Entropy at 300 K: theory against experiment

orthorhombic BaCl2 (Pnma). Calculations give 124.8 J/(K mol BaCl2) with PBEsol. In the lab it is 123.68 J/(mol K) (standard entropy), 123.7 J/(mol K) (standard entropy, 298.15 K, evaluated compilation) and 126 J/(mol K) (standard entropy, 298.15 K).

NaO4Re (I41/a). Calculations give 154.4 J/(K mol NaO4Re) with PBEsol. Measurements give 151.5 J/(mol K) (standard entropy, 298 K).

nickeline (NiAs). Calculations give 66.62 J/(K mol NiAs) with PBEsol and 68.4 J/(K mol NiAs) with PET-OMAD-S (machine-learned potential). In the lab it is 45.4 J/(mol K) (standard entropy, 298.15 K).

Be2C (Fm-3m). Calculations give 19.28 J/(K mol Be2C) with PET-OMAD-S (machine-learned potential), 18.62 J/(K mol Be2C) with PBEsol and 19.51 J/(K mol Be2C) with PBE. In the lab it is 16.33 J/(mol K) (standard entropy, 298 K), 3.9 cal/(mol K) (standard entropy, 298 K), 16.3 J/(mol K) (standard entropy, 298 K) and 16 J/(mol K) (standard entropy, cubic).

tetragonal TiH2. Calculations give 27.02 J/(K mol TiH2) with PBEsol, 27.63 J/(K mol TiH2) with PET-OMAD-S (machine-learned potential) and 26.23 J/(K mol TiH2) with LDA. Experiment gives 29.7 J/(mol K) (standard entropy, 298.15 K).

α-quartz BeF2. Calculations give 54.66 J/(K mol BeF2) with PET-OMAD-S (machine-learned potential) and 54.33 J/(K mol BeF2) with PBEsol. In the lab it is 53.34 J/(mol K) (standard entropy, 298.15 K, adiabatic calorimetry) and 53.4 J/(mol K) (standard entropy, 298.15 K, evaluated compilation).

anatase TiO2 (I41/amd). Calculations give 49.5 J/(K mol TiO2) with r²SCAN, 51.87 J/(K mol TiO2) with PBEsol and 52.35 J/(K mol TiO2) with PET-OMAD-S (machine-learned potential). Experiment gives 50 J/(mol K) (standard entropy, anatase, 298.15 K).

beta-Ga2O3 (C2/m). Calculations give 89.95 J/(K mol Ga2O3) with PBEsol, 85.95 J/(K mol Ga2O3) with r²SCAN and 91 J/(K mol Ga2O3) with PET-OMAD-S (machine-learned potential). Measurements give 85 J/(mol K) (standard entropy, β, monoclinic), 20.23 cal/(mol K) (standard entropy, 298 K) and 84.78 J/(mol K) (standard entropy, 298 K).

CaSn (Cmcm). Calculations give 82 J/(K mol CaSn) with PET-OMAD-S (machine-learned potential) and 81.58 J/(K mol CaSn) with PBEsol. In the lab it is 70.7 J/(mol K) (standard entropy, 298 K).

rock-salt CaO (Fm-3m). Calculations give 38.36 J/(K mol CaO) with LDA, 40.18 J/(K mol CaO) with PBEsol and 39.08 J/(K mol CaO) with r²SCAN. Measurements give 9.5 cal/(mol K) (standard entropy, 298 K, heat capacity measurements).

alpha-cristobalite SiO2 (P41212). Calculations give 47.61 J/(K mol SiO2) with PBEsol. Measurements give 42.7 J/(mol K) (standard entropy, α-cristobalite, 298.15 K).

cubic CoSe2. Calculations give 90.51 J/(K mol CoSe2) with PBEsol and 90.12 J/(K mol CoSe2) with PET-OMAD-S (machine-learned potential). Measurements give 97.2 J/(mol K) (standard entropy, 298 K, slightly extrapolated from data up to 282 K, read from graph).

antifluorite K2O. Calculations give 106.6 J/(K mol K2O) with PBE, 102.6 J/(K mol K2O) with PBEsol and 106.2 J/(K mol K2O) with PET-OMAD-S (machine-learned potential). Measurements give 94 J/(mol K) (standard entropy, cubic), 94.14 J/(mol K) (standard entropy, 298 K) and 94.1 J/(mol K) (standard entropy, 298 K).

rutile GeO2 (P42/mnm). Calculations give 42.69 J/(K mol GeO2) with PET-OMAD-S (machine-learned potential) and 42.33 J/(K mol GeO2) with PBEsol. Measurements give 9.5 cal/(mol K) (standard entropy, tetragonal, 298 K).

c-Si. Calculations give 19.36 J/(K mol Si) with LDA, 19.51 J/(K mol Si) with PBE and 19.64 J/(K mol Si) with PBEsol. Experiment gives 18.83 J/(mol K) (standard entropy, 298.15 K), 18.7 J/(mol K) (standard entropy, 298.2 K, heat capacity integration), 19 J/(mol K) (standard entropy, diamond, 298 K) and 18.8 J/(mol K) (standard entropy, diamond, 298 K).

Li2O (Fm-3m). Calculations give 33.75 J/(K mol Li2O) with LDA, 36.42 J/(K mol Li2O) with PBEsol and 38.49 J/(K mol Li2O) with PBE. Experiment gives 9.1 cal/(mol K) (standard entropy, 298 K) and 37.6 J/(mol K) (standard entropy, cubic, 298.15 K).